With r2SCAN+rVV10, we obtain for single-layer ZrNCl contacted by Ag(100) a unrelaxed work of separation of 0.431 J/m², a spacing of 2.878 Å, a work function of the contact of 4.310 eV and a change of vacuum level on adding the sheet of 0.387 eV.
Calculations on monoclinic CuMnS4 (P2_1/c) with r2SCAN+SOC yield a magnetic anisotropy constant of 0.014 MJ/m³, a magnetic anisotropy energy of 0.0090 meV per magnetic atom, a magnetic anisotropy field of 0.075 T, a magnetic hardness parameter of 0.28, a bound on the energy product of 24 kJ/m³ and a spin magnetisation of 0.47 T.
Calculations on rhombohedral RbCrSe2 (R3m) (temperature: 600 K) with r2SCAN yield a lattice thermal conductivity (a) of 2.5 W/(m K), a lattice thermal conductivity (b) of 2.5 W/(m K) and a lattice thermal conductivity (c) of 1.2 W/(m K).
Calculations on orthorhombic FeB2 (Pnma) (temperature: 300 K) with r2SCAN yield a cubic forces at classical thermal displacements percent of harmonic of 13, a four phonon percent of heat carrying phonons scattering of 2 and a tunnelling percent of conductivity of 0.00.
Calculations on triclinic Li4SnSiS6 (P1) (uniaxial strain ε = +1.5% along [100]) with HSE06 yield an onset of strong absorption (10 per μm) of 3.939 eV, a reflectance at 589 nm of 13.41 %, a refractive index at 589 nm of 2.155, an extinction coefficient at 589 nm of 0.000, a refractive index at 193 nm of 2.661 and an extinction coefficient at 193 nm of 1.096.
Experimentally, Cs3BP2 (C2/c) has a volume of 36.78 Å³/atom (diffraction). With r2SCAN+rVV10, we obtain for monoclinic Cs3BP2 (C2/c) a volume of 36.0 Å³/atom.
With HSE06+SOC, we obtain for electrons in BaGa2O4 (Cc) a Seebeck coefficient at 600 K (doping 1e+18 per cm³) of -464 μV/K, a Seebeck coefficient at 600 K (doping 1e+19 per cm³) of -269 μV/K and a Seebeck coefficient at 600 K (doping 1e+20 per cm³) of -104 μV/K.
With r2SCAN, we obtain for tetragonal Ag2LiSbSe4 (I-42m) an elastic constant C33 of 51.04 GPa, an elastic constant C44 of 16.30 GPa, a Poisson's ratio (Hill average) of 0.372, a longitudinal speed of sound in a polycrystal of 3.154 km/s, a transverse speed of sound in a polycrystal of 1.423 km/s and an elastic Debye temperature of 158.8 K.